Simulation summary

Compound, Space group, System, observed, Functional, Remark, Result
ScZrCu intermetallic, C2/m, -, -, r2SCAN, -, plasma frequency 3.09 eV; rms Fermi velocity 2.96 ×10⁵ m/s; resistivity times mean free path 16.7 ×10⁻¹⁶ Ω m²; lowest plasma frequency 2.44 eV; highest plasma frequency 3.42 eV; resistivity times mean free path along best axis 14.4 ×10⁻¹⁶ Ω m²
lithium yttrium telluride Li3YTe3, R-3, -, -, r²SCAN+rVV10, -, energy above hull 33 meV/atom; cohesive energy 3.74 eV/atom; density 4.27 g/cm³; formation energy with spin-orbit coupling -1.340 eV/atom
potassium calcium magnesium bromide K2CaMgBr6, P21/c, -, -, r²SCAN+rVV10, -, mean Bader charge (K) 0.85 e; mean Bader charge (Ca) 1.56 e; mean Bader charge (Mg) 1.72 e; mean Bader charge (Br) -0.83 e
Y8C3NSe3, R-3m, -, -, r2SCAN, -, mean Bader charge (Y) 1.74 e; mean Bader charge (C) -2.36 e; mean Bader charge (N) -1.99 e; mean Bader charge (Se) -1.50 e
Sr2CaWO6, P21/c, "(10-1) surface, ending in O over O and O", -, r2SCAN, -, filled surface states above valence top 1.12 eV; tensile surface stress averaged over directions 1.3 N/m
Co4Pd5, I4/mmm, "j: 0.44, double counting: fixed, bands: r2scan, kelvin: 600", -, "r²SCAN+DMFT at 600 K with J = 0.44 eV and a fixed double counting, paramagnetic", -, paramagnet's gap by DMFT 0.0 eV; paramagnet's largest lasting local moment along one axis by DMFT 1.00 μB; largest instantaneous local moment along one axis by DMFT 1.60 μB
Ga23Ge2As12P11, P3m1, non-spin-polarized, -, HSE06, -, formation energy -0.42 eV per atom
L21 Ni2MnSb, -, -, -, r2SCAN, -, bulk modulus 149 GPa
nickel indium tin telluride NiIn2SnTe, P4/mmm, -, -, r²SCAN+rVV10, -, quadrupole coupling size (In) 625 MHz; highest NQR line (In) 104 MHz; field gradient Vzz (Sn) -48.8 ×10²¹ V/m²; field gradient's asymmetry (Sn) 0.00; field gradient Vzz (Te) -7.30 ×10²¹ V/m²; field gradient's asymmetry (Te) 0.00
Mg3BN3, P63/mmc, "Se substituting for B, 1 in 8", -, r2SCAN, -, net spin moment of the cell 1 μB; largest spin moment on one atom 0.191 μB
LuNiSi, I41md, -, -, MACE-MPA-0 (machine-learned potential), -, bulk modulus 109 GPa
Cu4Te5S, Pmmn, -, -, "phonons alone in r²SCAN, at 300 K", -, mean free path of electrons at 300 K in r2SCAN 2.4 nm
froodite (PdBi2), -, "(001) facet, top layer Bi, then Bi and Pd", -, r2SCAN, -, tensile surface stress averaged over directions 0.5 N/m
Sc3Pd2AlGa3, P-6, -, -, r2SCAN, -, density of states within about 0.4 eV of the Fermi level 0.372 states/eV per atom
Zr10MnBi5 intermetallic, I422, -, -, r2SCAN, -, shear modulus 50 GPa; Young's modulus 130 GPa
TaMo5 intermetallic, P-1, -, -, EAM (force field), -, volume 15.9 Å³ per atom
Ba2ZnBi5 intermetallic, I4mm, -, -, r²SCAN+rVV10, -, field gradient Vzz (Ba) 4.54 ×10²¹ V/m²; field gradient's asymmetry (Ba) 0.27; quadrupole coupling size (Ba) 25.9 MHz; highest NQR line (Ba) 13.1 MHz; field gradient Vzz (Zn) 6.39 ×10²¹ V/m²; field gradient's asymmetry (Zn) 0.00
olivine-type BeAl2O4, -, -, "shear modulus = 160 GPa (single crystal, aggregate average of measured single-crystal elastic constants), Young's modulus = 446 GPa, Poisson's ratio = 0.3", HSE06+D3, -, isotropic shear modulus 171 GPa; isotropic Young's modulus 417 GPa; isotropic Poisson's ratio 0.219; elastic constant C11 464 GPa; elastic constant C12 132 GPa; elastic constant C13 117 GPa
Tl3ClBr2, Immm, -, -, LDA, -, volume 31.8 Å³ per atom
TiTa3Fe8 intermetallic, R3m, -, -, r2SCAN, "metallic, and in good metals electrons carry most of the heat", bulk over shear modulus 1.79; longitudinal sound speed 5.44 km/s; transverse sound speed 3.08 km/s; mean sound speed 3.42 km/s; Debye temperature 430 K; minimum lattice thermal conductivity 1.1 W/(m K)
rubidium copper vanadium selenide Rb2CuVSe4, Fddd, -, -, r²SCAN+rVV10, -, electron density of states mass 4.5 m_e; effective density of conduction states at 300 K 2.4e+20 per cm³; distance to the next conduction band 0.00 eV; hole mass 1.8 m_e; hole density of states mass 4.9 m_e; effective density of valence states at 300 K 2.7e+20 per cm³
Ga2GeV12S24, Imm2, -, -, r2SCAN, -, bulk modulus 72 GPa
NbPt3Al2, P4/mmm, -, -, MACE-MPA-0 (machine-learned potential), without LO-TO splitting, highest zone-center phonon frequency 306 cm⁻¹
R-3c AlF3(01-12) on Fm-3m HfO2(110), -, -, -, r²SCAN+rVV10, -, work of separation 0.589 J/m²; shortest distance across 2.19 Å; interface dipole -0.789 eV